Measured properties

compound	cell volume (measured) [Å³]
Mn3SnN (Pm-3m, Z = 1)	67
C8H6O5Zn (C2/c, Z = 4, 293 K, diffraction)	827
W (β, cubic, Pm-3n, 8 atoms per cell)	128
FeH8SO8 (P21/c, 72 atoms per cell, diffraction)	651
Li2FeCuC6N6 (Fm-3m, Z = 4, diffraction)	988
MgGeH12O6F6 (P21/c, Z = 2, diffraction)	529
Nb6I11 (Pccn, Z = 4, diffraction)	2340
Ba3NaIrO6 (K4CdCl6 type, R-3c, hexagonal axes, Z = 6)	1060
Yb2MgS4 (Fd-3m, 56 atoms per cell, diffraction)	1320
SnTe (Fm-3m, Z = 4, powder XRD)	251
Ba2HoRuO6 (Fm-3m, 40 atoms per cell, diffraction)	580
H3C2N (P212121, Z = 8, 120 K, diffraction)	475
CuBS2 (I-42d, Z = 4, powder X-ray diffraction)	228
Mg3Pr (Fe3Al type (D0_3), Fm-3m, Z = 4)	408
LiNiO2 (α-NaFeO2 type, R-3m, hexagonal axes, 12 atoms per cell)	102
DyB2C2 (P4/mbm, Z = 2, diffraction)	101